Formula & Space group & Case & Theory & Cell volume per atom [A^3/atom] & experimental value \\
\hline
RbBrF$_{4}$ & I4/mcm & - & r2SCAN+rVV10 & 18.9 & - \\
BaCu$_{2}$ZrS$_{4}$ & Pc & - & r²SCAN & 21.0 & - \\
Ca$_{2}$TaN$_{3}$ & Cmc2$_{1}$ & - & GGA-PBE & 16.5 & - \\
zinc-blende SiGe & F$\bar{4}$3m & P = 1.5 GPa & Tersoff (force field) & 20.9 & - \\
cubic SrCl$_{2}$ & - & - & PBE+D3(BJ) & 28.5 & volume = 28.23 Å³/atom (diffraction) \\
Rb$_{2}$(CO$_{2}$)$_{2}$(C$_{2}$O$_{4}$) & C2/m & - & HSE & 18.4 & - \\
Pu2C3-type Gd$_{2}$C$_{3}$ & - & - & r²SCAN & 14.5 & - \\
Al2PSb & P-4m2 & +2.4% uniaxial strain along [110] & PET-OMat-S+D3(BJ) (machine-learned potential) & 24.5 & - \\
CaPd2Ge2 & I4/mmm & - & r²SCAN & 18.8 & - \\
Hf$_{2}$ZrSb & I$\bar{4}$ & - & r²SCAN & 22.5 & - \\
BAlN$_{2}$ & P3m1 & - & PET-MAD-S 1.6 (machine-learned potential) & 8.2 & - \\
hexagonal Na3Sb & P63/mmc & - & r²SCAN & 29.0 & volume = 29.48 Å³/atom (diffraction) \\
LiAsSe2 & Cc & - & HSE & 22.6 & volume = 21.74 Å³/atom (100 K, diffraction) \\
hcp Mg & P6$_{3}$/mmc & P = 4 GPa & PET-OMAD-S (machine-learned potential) & 20.4 & Mg (P63/mmc) at ambient pressure: volume = 23.79 Å³/atom (diffraction) \\
Pt$_{2}$Te$_{2}$Se & R$\bar{3}$m & - & r2SCAN+rVV10 & 22.8 & - \\
SrThN$_{2}$ & P6$_{3}$/mmc & - & r2SCAN+rVV10 & 18.1 & - \\
Ba$_{2}$MnO$_{3}$ & C2/c & - & r²SCAN & 17.4 & Ba2MnO3 (Cc): volume = 17.88 Å³/atom (diffraction) \\
BiBeCl$_{5}$ & P2$_{1}$/c & - & r2SCAN+rVV10 & 24.2 & - \\
NaAgCrO$_{4}$ & Pnma & - & r2SCAN+rVV10 & 13.2 & - \\
Mn3O2F4 & P41212 & - & r2SCAN+U & 11.5 & - \\
double perovskite Ba2ScNbO6 & Fm-3m & - & r2SCANh & 13.9 & - \\
Ac$_{3}$Au$_{2}$Si$_{2}$ & C2/m & - & r²SCAN & 28.2 & - \\
Li$_{4}$CaBi$_{2}$ & R$\bar{3}$m & - & r²SCAN & 23.2 & - \\
SrSnSe$_{2}$ & P2$_{1}$/m & - & vdW-DF-cx & 28.7 & - \\
Al(SeH)Se & Pma2 & - & r2SCAN+D4 & 22.0 & - \\
Al3PN2 & I-4m2 & - & PET-OMAD-S (machine-learned potential) & 13.2 & - \\
AcOsN$_{3}$ & Pm$\bar{3}$m & - & r2SCAN+rVV10 & 12.5 & - \\
GeIBr2 & C2/m & - & r2SCAN+rVV10 & 37.7 & - \\
α-GeTe & R3m & -2% biaxial strain in the (0001) plane & GGA-PBE & 27.6 & unstrained GeTe (Fm-3m): volume = 26.81 Å³/atom (diffraction) \\
Cs$_{3}$IO(IO$_{3}$)$_{2}$ & P1 & - & r2SCAN+rVV10 & 22.6 & - \\
CoNiAlSi & P2$_{1}$ & - & r²SCAN & 11.2 & - \\
WVN & P4/nmm & - & GGA-PBEsol & 10.9 & - \\